1. Zr<sub>2</sub>HfCN<sub>2</sub> (space group I4/mmm): PBE (remark: doubtful: it includes the strain energy of another functional's geometry) E<sub>form</sub> -1.62 eV atom⁻¹
2. wurtzite ZnO, under 5 GPa pressure: r2SCAN calculated bandgap 1.32 eV [lab value: ZnO (P63mc) at ambient pressure: band gap = 3.37 eV (300 K)]
3. CsSbO(OH)2 (space group P21/m): HSE06, of the electrons alone, at long wavelengths birefringence 0.079, refractive index n 1.646
4. Cs<sub>2</sub>TiF<sub>6</sub> (space group P-3m1), biaxially strained by -0.75% in the (0001) plane: WC strain-induced change in total energy 0.364 meV atom⁻¹, mean in-plane stress σ<sub>∥</sub> (positive = tensile) -0.408 GPa
5. ThCr2Si2-type LaCo2Si2 (space group I4/mmm): PET-OMAD-S (machine-learned potential) average volume per atom 15.5 Å³/atom [lab value: volume = 16.27 Å³/atom (diffraction)]
6. Na3AuN4 (space group P4/mmm): r2SCAN E<sub>form</sub> -0.15 eV atom⁻¹
7. Pb<sub>2</sub>CrWO<sub>6</sub> (space group I4mm), double counting: following, kelvin: 600: PBEsol+DMFT at 600 K magnetic-ion share of the DMFT DOS at the gap edge where that share is smaller (0 if gapless or if a wide band sets the gap) 0.0 %
8. Cs<sub>2</sub>Ag<sub>2</sub>Cr<sub>3</sub>O<sub>11</sub> (space group P1): r²SCAN+U E<sub>form</sub> -1.58 eV atom⁻¹
9. ZnS<sub>2</sub> (space group Pa-3): r²SCAN+rVV10 mean refractive index change per unit pressure 7.64 10⁻³ per GPa, largest stress-optical coefficient 9.94 per TPa, maximum M<sub>2</sub> (longitudinal acoustic mode) 6.26 10⁻¹⁵ s³/kg, max. Brillouin FOM (n⁷p²/ρv) 328 10⁻⁹ m² s/kg
10. TaWMo<sub>3</sub>P<sub>5</sub> (space group P3m1): LDA a-axis lattice constant 3.205 angstrom, unit-cell edge length c 15.95 angstrom
11. Cu: the Cu(111) surface with 2 Si and 2 H added, structure 1fb0e6: PBEsol energy relative to the initial configuration -0.41 eV
12. AlB2-type YB2 (space group P6/mmm), +1.5% biaxial strain in the (10-10) plane: PET-MAD-S 1.6 (machine-learned potential) average volume per atom 12.6 Å³/atom [lab value: unstrained YB2 (P6/mmm): volume = 11.98 Å³/atom (diffraction)]
13. willemite-II Si3N4 (space group I-43d), +3.38% shear strain between [001] and [110]: LDA calculated lowest direct bandgap 3.807 eV [lab value: unstrained Si3N4 (γ, spinel, Fd-3m): band gap = 5.05 eV]
14. HfZr2N3 (space group Immm): optB88-vdW (remark: doubtful: it includes the strain energy of another functional's geometry) E<sub>form</sub> -2.05 eV atom⁻¹
15. cubic Laves phase LaAl<sub>2</sub> (space group Fd-3m): anisotropic Eliashberg theory in PBEsol superconducting transition temperature from anisotropic Eliashberg theory 3.0 K [lab value: superconducting temperature = 3.23 K]
16. Th<sub>2</sub>SnO<sub>2</sub> (space group I4/mmm): PBE E<sub>form</sub> -2.52 eV atom⁻¹
17. Ca<sub>6</sub>N (space group R-3): r²SCAN+rVV10 ρ 1.79 g/cc, formation energy with respect to competing phases 39 meV atom⁻¹, atomization energy per atom 2.94 eV atom⁻¹, D(E<sub>F</sub>) 0.78 per eV per atom
18. LiNiPdSi (space group F-43m): r2SCAN magnetic moment 0.00 μB/atom
19. GaBNP (space group P3m1), +3.6% biaxial strain parallel to (0001), zero out-of-plane strain: GW (G0W0@PBE) calculated lowest direct bandgap 1.227 eV
20. SnTe<sub>2</sub> (space group P-3m1): r2SCAN ρ 6.02 g/cc, atomization energy per atom 2.73 eV atom⁻¹, D(E<sub>F</sub>) 0.295 per eV per atom
21. NiIn<sub>2</sub> (space group Fm-3m): r2SCAN magnetic moment 0.00 μB/atom
22. MgZnO<sub>2</sub> (space group R3m): PBEsol B<sub>0</sub> 133 GPa
23. Ba<sub>7</sub>O<sub>2</sub>(O<sub>2</sub>)<sub>5</sub> (space group Cmcm): G0W0@HSE06 min. E<sub>g</sub>^dir (G0W0, HSE06 start) 4.37 eV, excess of the smallest direct quasiparticle bandgap over the fundamental one in one-shot GW from HSE06 0.00 eV
24. TaC<sub>2</sub> (space group P6/mmm), using the TaB<sub>2</sub> cell parameters: r2SCAN product of resistivity and electron mean free path in the ab plane 4.266 10⁻¹⁶ Ω m², ρλ product along [001] 4.843 10⁻¹⁶ Ω m²